Simulation summary

At the mBJ level, HgI (space group I4/mmm) ((001) plane strained biaxially by -3%, remaining dimensions unchanged) shows a calculated energy gap of 1.95 eV. Experiment gives HgI (I4/mmm) a band gap of 2.37 eV (at 300 K, by optical absorption, on a single crystal).
According to DFT-HSE06, Cs2Cu2P6O18·8H2O (space group P-1) has a maximum absolute local magnetic moment on Cu (atomic-sphere integration) of 0.80 Bohr magnetons.
At the DFT (LDA) level, CdHgZn4Te6 (space group P3m1) shows a direction-averaged hole mass mh (harmonic mean) of 0.176 m0.
At the HSE06+D3 level, Be2SiO4 (space group R-3) shows a cell volume per atom of 8.6 Å^3/atom. In experiments on it, the volume is 8.82 Å³/atom (diffraction).
At the DFT-r2SCAN level, ordered Ta2Al0.5Ga0.5 (space group Cmmm) shows an E_f of -0.15 eV/atom.
According to DFT-r2SCAN, FeZn (space group P4/mmm) has a maximum magnetic moment on an individual atom of 2.73 Bohr magnetons, a saturation magnetization of 1.18 T, an unsigned degree of spin polarisation at EF of 38 % and an energy of the lowest non-ferromagnetic order relative to the ferromagnetic state of 49 meV per magnetic atom.
At the r²SCAN+rVV10 level, AgIn2AsSe2 (space group I-4m2) shows a percent a-axis strain at 1% volumetric strain of 0.33 and a percent change in lattice parameter c per 1% change in volume of 0.33.
At the r²SCAN+rVV10 shifted to the HSE06 gap level, C7H5NSSe (space group P21/c) shows a refractive index at 589 nm normal to the ab plane of 1.83, a refractive index n along [010] at λ = 589 nm of 2.30 and an index of refraction for a-polarized light (589 nm) of 2.38.